Computed values

Crystal & Symmetry & Method & Result & measured \\
\hline
goethite (FeO(OH)) & Pnma & r2SCAN+rVV10 & maximum local magnetic moment 3.75 μB; spontaneous magnetization 0.00 T; magnetic energy difference ΔE = E_other − EFM (lowest-energy other order) -261 meV per magnetic atom & ordered moment 4.45 μB (powder, for Fe, neutron diffraction), saturation magnetisation 0.0025 T (α, goethite, 298 K, approximate, weak ferromagnetism of antiferromagnet) \\
Ti3Fe9Si4 & Pm-3m & PBE & maximum local magnetic moment 2.63 μB; spontaneous magnetization 0.26 T; magnitude of the spin polarisation P at the Fermi energy 98 %; magnetic energy difference ΔE = E_other − EFM (lowest-energy other order) 117 meV per magnetic atom & - \\
OsSBr9 & P1 & r2SCAN+rVV10 & maximum local magnetic moment 1.58 μB; spontaneous magnetization 0.00 T; magnetic energy difference ΔE = E_other − EFM (lowest-energy other order) -27 meV per magnetic atom & - \\
Eu4As2O & No. 139 & r2SCAN & maximum local magnetic moment 6.82 μB; spontaneous magnetization 1.82 T; magnitude of the spin polarisation P at the Fermi energy 99 %; magnetic energy difference ΔE = E_other − EFM (lowest-energy other order) 10 meV per magnetic atom & - \\